{"formula": "BeThN2", "sg": "Pnma", "xc": "r2SCANh", "calculated least direct gap [eV]": 2.75, "density [g/cm³]": 8.75, "energy above competing phases [meV/atom]": 59, "observed": "BeThN2 (hexagonal): density = 9.464 g/cm³ (X-ray density)"}
{"formula": "C8H18Cd2Cl4N2O6", "sg": "P21/c", "xc": "HSE06", "calculated least direct gap [eV]": 5.75, "calculated band gap with spin-orbit coupling [eV]": 5.75}
{"formula": "Ca3AsCl3", "sg": "Pm-3m", "xc": "HSE06", "calculated least direct gap [eV]": 2.73, "calculated band gap with spin-orbit coupling [eV]": 2.66}
{"formula": "Hf2MoO6", "sg": "P-1", "xc": "HSE06", "calculated least direct gap [eV]": 1.96, "density [g/cm³]": 9.12}
{"formula": "LiCuAl2S4", "sg": "I-4", "xc": "r²SCAN", "calculated least direct gap [eV]": 2.72}
{"formula": "sillenite Bi12GeO20", "case": "geometry optimized with r2SCAN", "xc": "G0W0 from HSE06", "calculated least direct gap [eV]": 4.50}
{"formula": "Ca7Mo4O19", "sg": "C2/m", "xc": "HSE06", "calculated least direct gap [eV]": 3.50, "density [g/cm³]": 4.43, "energy above competing phases [meV/atom]": 109}
{"formula": "NaLi3Mo2Tc2O12", "sg": "Pn-3", "xc": "r²SCAN", "calculated least direct gap [eV]": 0.62}
{"formula": "rock-salt silver monobromide", "case": "geometry optimized with r2SCAN", "xc": "HISS", "calculated least direct gap [eV]": 4.40, "observed": "AgBr (phase not stated): smallest direct gap = 4.44 eV (4.2 K, exciton peak plus binding energy, optical absorption)"}
{"formula": "WMo2Se2S4", "sg": "P3m1", "xc": "r2SCAN+rVV10", "calculated least direct gap [eV]": 0.94, "calculated band gap with spin-orbit coupling [eV]": 0.79}
{"formula": "Rb3K(SeO3)2", "sg": "P-3m1", "xc": "HSE06", "calculated least direct gap [eV]": 5.86, "calculated band gap with spin-orbit coupling [eV]": 5.65}
{"formula": "monoclinic yttrium orthoniobate", "xc": "HSE06", "calculated least direct gap [eV]": 5.38, "observed": "band gap = 4.1 eV (powder, absorption edge and luminescence excitation)"}